Simulation summary

cubic AlNbO6Pb2 [No. 225] was studied in MS2, where its volume equals 12.0 Å³ per atom.
In2GaAsSb2 [I-4m2] was studied in PET-MAD-S 1.6 (machine-learned potential), where its volume equals 30.7 Å³ per atom.
rhombohedral C5Nb4Ta [No. 166] was studied in r2SCAN, where its volume equals 11.2 Å³ per atom.
Within r²SCAN+rVV10, the random-alloy phase of Hg0.371Mg0.629Te [No. 216] is found to have a volume of 33.9 Å³ per atom.
Within HSE06, cubic LiLuRhSb [No. 216] is found to have a volume of 17.4 Å³ per atom.
tetragonal AgCaF6Tl [No. 102] was studied in r2SCAN, where its volume equals 16.4 Å³ per atom.
Within r²SCAN+rVV10, monoclinic HfK2Np2Se6 [No. 12] is found to have a volume of 30.8 Å³ per atom.
Within r2SCAN, triclinic CrIr3V [No. 2] is found to have a volume of 13.7 Å³ per atom.
trigonal Al4Cr4NbV3 [No. 164] was studied in PBEsol, where its volume equals 13.6 Å³ per atom.
Within r2SCAN, orthorhombic IrMn3V4 [No. 47] is found to have a volume of 13.7 Å³ per atom.
orthorhombic GaNTa3 [No. 63] was studied in r2SCAN, where its volume equals 14.3 Å³ per atom.
Within PBEsol, antifluorite potassium sulphide is found to have a volume of 33.0 Å³ per atom. When it is measured, the volume is 33.65 Å³/atom (diffraction).